Calculated properties

hexagonal Pt (P6_3/mmc) | r2SCAN meta-GGA | reflectance (450 nm) 69 % | reflectance (550 nm) 75 % | reflectance (633 nm) 79 % | reflectance (650 nm) 79 %
C40 TaGe2 (10-10) on a tetragonal AlGaAs2 (100) [zincblende (110)] substrate | r²SCAN+rVV10 | shortest distance across 2.44 Å | interface dipole -0.49 eV
tetragonal Sc4 Se3 Sn1 (I4/mmm) | r2SCAN meta-GGA | unscreened plasma energy of free electrons 4.10 eV | least unscreened plasma energy over polarisations 3.99 eV | lowest plasmon 17.45 eV | sunlight absorbed by an opaque piece 56 % | daylight through a 10 nm film 39 % | width of hyperbolic range 0.00 eV
rhombohedral S2 Sb2 Se1 (R3m) | DFT-LDA | formation energy -0.32 eV/atom
MgHg2S3 (Cc) | r²SCAN0 | calculated smallest direct gap 2.436 eV | median energy of the optical transitions 7.173 eV
Co2PdPt8 (C2/m) | r2SCAN meta-GGA | electrons per atom (filled shells, Co 3d) 7.6 | band centre from the Fermi level (filled shells, Co 3d) -2.80 eV | electrons per atom (filled shells, Pd 4d) 9.3 | band centre from the Fermi level (filled shells, Pd 4d) -2.82 eV | electrons per atom (filled shells, Pt 5d) 9.0 | band centre from the Fermi level (filled shells, Pt 5d) -3.43 eV
tetragonal As1 Nb1 (I4_1md), under biaxial strain of +1.2% in the (100) plane | r2SCAN meta-GGA | volume 17.8 Å³/atom; vs measured: unstrained As1 Nb1 (I41md): volume 17.39 Å³/atom (diffraction)
monoclinic Al1 Ca2 Ge1 P1 (P2_1/m), 600 K | r2SCAN meta-GGA | frequency below which heat is carried in 100 nm grains (50%) 72 cm-1 | frequency below which heat is carried in 100 nm grains (90%) 201 cm-1
argyrodite (Ag8GeS6), aluminum dopant on a germanium site | HSE06 hybrid DFT | transition level above valence band (0/-1) 0.06 eV | transition level below conduction band (0/-1) 1.48 eV
orthorhombic O4 S1 Si1 Y2 (Pbcm) | PBEsol ΔSCF, scaled to measurement | estimated energy of Ce³⁺'s lowest 4f-5d absorption 3.44 eV
M-LiTa3O8 (010) on a hexagonal AlN (10-10) substrate | r²SCAN+rVV10 | work of separation 2.58 J/m² | shortest distance across 1.83 Å | interface dipole -0.33 eV
orthorhombic Cd1 O4 Se1 (Pmn2_1) | r2SCAN meta-GGA | bulk over shear modulus 2.34 | longitudinal sound speed 4.18 km/s | transverse sound speed 2.18 km/s | mean sound speed 2.44 km/s | Debye temperature 305 K | minimum lattice thermal conductivity 0.84 W/(m K)